r2SCAN meta-GGA gives rhombohedral Zn3MoO6 (space group R3, rhombohedral) a formation energy from the elements of -1.67 eV atom⁻¹. r²SCAN+U gives CsMoF4 (space group P21/c) an energy separation to the next valence band of the same spin of 0.00 eV. r²SCAN with HSE06 band edges gives the point defect O_{N} in cubic K3P6N11 (space group P4_132, cubic) (Wyckoff position 12d at (0.12, 0.2, 0.45), chemical potentials set by the host's decomposition phases) a formation energy for EF in the middle of the band gap of 1.47 eV. r2SCAN meta-GGA gives orthorhombic ScRuPdAl (space group Pmmm, orthorhombic) a Sc-3d N(EF) per eV per Sc atom of 0.24, a Ru-4d N(EF) per eV per Ru atom of 0.14, a Pd-4d N(EF) per eV per Pd atom of 0.056 and an Al-3p N(EF) per eV per Al atom of 0.13. r2SCAN meta-GGA predicts that monoclinic CaMg3Si4O12 (space group C2, monoclinic) has a Kurtz–Perry effective second-harmonic generation coefficient dKP of 0.24 pm/V, a max. d_SHG (all polarizations parallel) of 0.36 pm/V and a Miller δ of 0.043 pm/V. HSE06+SOC gives cubic ordered AlSb0.75As0.25 (space group P-43m, cubic) a thermopower of the undoped material at 600 K assuming DOS-proportional scattering of -916 μV K⁻¹ and a thermopower of the undoped material at 900 K assuming DOS-proportional scattering of -584 μV K⁻¹. r²SCAN+rVV10 gives rhombohedral ZrS2 (space group R-3m, rhombohedral) a modulus of elasticity in shear of 19.4 GPa, a Young's modulus of elasticity of 49.4 GPa, a Poisson's coefficient ν of 0.27, a crystallographic density Dx of 3.67 g/cm³, a bulk modulus −V(∂P/∂V) of 27.2 GPa and a universal anisotropy index A^U of 13. Experiment gives ZrS2 (P-3m1) a bulk modulus of 32.7 GPa (powder, synchrotron XRD without pressure medium). Experiment gives ZrS2 (hexagonal, P-3m1) a density of 3.82 g/cm³ (298 K). r²SCAN+U predicts that Na2CeCl5 (space group Cmcm) has an electron effective mass along a of 36 m0. HSE06 hybrid DFT predicts that HfTiInN (space group P-3m1) has a volume of 15.5 Å³/atom. phonons alone in PBEsol, with the spins held in order, at 300 K gives orthorhombic CoPd5 (space group Cmmm, orthorhombic) a mean free path of conduction electrons at 300 K limited by lattice vibrations alone of 35.8 nm and a resistivity due to electron-phonon scattering at 300 K of 5.00 μΩ-cm. the study of a defect (r²SCAN, along one configuration coordinate) gives Sb on Se's site in Ag2Ga2Se3S (space group C2) a full width at half-maximum (FWHM) of the defect-related PL band at 300 K of 0.23 eV and a Huang-Rhys factor of the defect of 7.7. the study of doping limits (r²SCAN, against HSE06's band edges) gives KNaBi2Ti4O12 (space group Amm2) an EF − EV at the p-type doping limit of 2.09 eV and an n-type doping limit below the CBM of 1.22 eV. r²SCAN+rVV10 gives cubic LiWIn26P26 (space group F-43m, cubic) a volume of 25.6 Å³/atom. r2SCAN meta-GGA gives monoclinic NaZrO(PO4) (space group C2/c, monoclinic) a hole eff. mass (c direction) of 0.30 m0. r²SCAN+SOC gives p-type transport in monoclinic C3H11AlOSi (space group C2/c, monoclinic) (remark: The holes are so heavy that they may hop rather than move in bands, which the calculation assumes) a peak relaxation-time-normalized power factor at 300 K of 7.9 ×10¹⁰ W/(m K² s), a peak relaxation-time-normalized power factor at 600 K of 11 ×10¹⁰ W/(m K² s) and a peak relaxation-time-normalized power factor at 900 K of 12 ×10¹⁰ W/(m K² s). r²SCAN+rVV10 shifted to the HSE06 gap gives orthorhombic SiH2Br2 (space group Fdd2, orthorhombic) a direct absorption onset at α = 1 μm⁻¹ of 6.21 eV, a calculated energy difference ΔE (absorption onset minus band gap) of 0.37 eV, a direct absorption onset at α = 10 μm⁻¹ of 6.41 eV, a direct absorption coefficient at 589 nm of 0.00 per μm and an ideal PCE at 0.5 μm absorber thickness (direct transitions only) of 0.0 %. r2SCAN meta-GGA gives hexagonal CaPdTe (space group P6_3mc, hexagonal) a bulk modulus K of 58 GPa. r²SCAN+rVV10 predicts that a-(HfO2)0.8(BaO)0.2 (remark: a learned potential made the glass) has an electronic contribution to the dielectric constant of 4.03 and an ε_static of 18.1. r²SCAN+rVV10 with HSE06 band edges predicts that Li on Zn's site in ZnBr2 (space group I41/acd) (in the growth that favours it most) (remark: further charges may be stable) has a formation energy E_f of the defect with charge 0 for a Fermi level at the top of the valence band of 2.25 eV and a formation energy E_f of the defect with charge -1 for a Fermi level at the top of the valence band of 3.07 eV. HSE06 hybrid DFT predicts that cubic PbF2 (space group Fm-3m, cubic) has an assured hole complexity factor calculated with the HSE06 hybrid functional of 7.6, an assured hole density-of-states effective mass (HSE06) of 14.82 m0, a HSE06 conduction-band complexity factor of 4.4, a smallest principal electron effective mass (HSE06) of 0.80 m0, an effective mass m* of electrons along the axis of largest mass from the HSE06 hybrid functional of 0.80 m0 and an assured electron Fermi-surface complexity factor Nv*K* at the HSE06 level of 4.4. HSE06+SOC predicts that electrons in KB3H8 (space group P21/m) has a thermoelectric power (TEP) at 900 K with doping of 1e+18 per cubic centimetre of -779 μV K⁻¹, a thermoelectric power (TEP) at 900 K with doping of 1e+19 per cubic centimetre of -580 μV K⁻¹, a thermoelectric power (TEP) at 900 K with doping of 1e+20 per cubic centimetre of -383 μV K⁻¹ and a thermoelectric power (TEP) at 900 K with doping of 1e+21 per cubic centimetre of -191 μV K⁻¹. r2SCAN meta-GGA predicts that tetragonal LaGaGe2 (space group P4/mmm, tetragonal) has a ρλ product along the least favorable axis of 12.8 ×10⁻¹⁶ Ω m². r²SCAN shifted to the HSE06 gap gives monoclinic AgScP2O7 (space group P2_1/c, monoclinic) an index of refraction for 589 nm light polarized perpendicular to the bc-plane of 1.71, a refractive index at 589 nm for light polarized along b of 1.73 and a refractive index for 589 nm light polarised parallel to the c-axis of 1.73. r2SCAN meta-GGA predicts that Y3NiAlS7 (space group P63) (at 300 K) has a cubic-to-harmonic force ratio in percent at classical thermal displacements of 18, a 100 × τ_4ph⁻¹/τ_total⁻¹ for heat-carrying modes of 4 and a 100 × κC/(κP + κC) of 13. r2SCAN meta-GGA predicts that rhombohedral K3Ag3ZnF8 (space group R-3m, rhombohedral) has an average QTAIM atomic volume of K of 18.5 Å3, an average QTAIM atomic volume of Ag of 20.5 Å3, an average QTAIM atomic volume of Zn of 8.6 Å3 and an average QTAIM atomic volume of F of 14.4 Å3. r²SCAN+rVV10 predicts that tetragonal CuInSe2(101) deposited on rhombohedral Ag3AsSe3(11-20) has a work of separation W_sep of 0.714 J/m2, a minimum interfacial distance of 2.60 Å and an interfacial dipole shift of 0.331 eV. r²SCAN shifted to the HSE06 gap gives C-type RhP3O9 a direct absorption onset at α = 1 μm⁻¹ of 4.17 eV, a calculated energy difference ΔE (absorption onset minus band gap) of 0.08 eV, a direct absorption onset at α = 10 μm⁻¹ of 4.44 eV, a direct absorption coefficient at 589 nm of 0.00 per μm and an ideal PCE at 0.5 μm absorber thickness (direct transitions only) of 0.0 %. r2SCAN meta-GGA predicts that trigonal Pb2SnS2Te (space group P-3m1, trigonal) has a volume of 28.4 Å³/atom. r²SCAN+D3(BJ) predicts that rhombohedral HfPt2S6 (space group R-3, rhombohedral) has a lowest q = 0 optical phonon frequency ν_opt (minus sign if imaginary) of -37.91 cm-1. HSE06 hybrid DFT gives a statistically disordered mixed crystal of LaSc0.625Lu0.375O3 (space group Pnma, orthorhombic) a calculated electronic band gap of 5.91 eV. r2SCAN meta-GGA predicts that hexagonal TiCrP (space group P-62m, hexagonal) has a vibrational Helmholtz free energy at 50 K of 54 meV atom⁻¹, a vibrational Helmholtz free energy at 100 K of 53 meV atom⁻¹, a vibrational Helmholtz free energy at 200 K of 44 meV atom⁻¹, a vibrational Helmholtz free energy at 298 K of 28 meV atom⁻¹, a vibrational Helmholtz free energy at 600 K of -63 meV atom⁻¹ and a vibrational Helmholtz free energy at 1000 K of -241 meV atom⁻¹. r²SCAN+rVV10 with HSE06 band edges predicts that P42/mnm MgF2(110) on P63/mmc MoTe2(0001), fit 2 has a ΔEv (film relative to the substrate) of -6.35 eV and a ΔEc (film relative to the substrate) of 2.07 eV.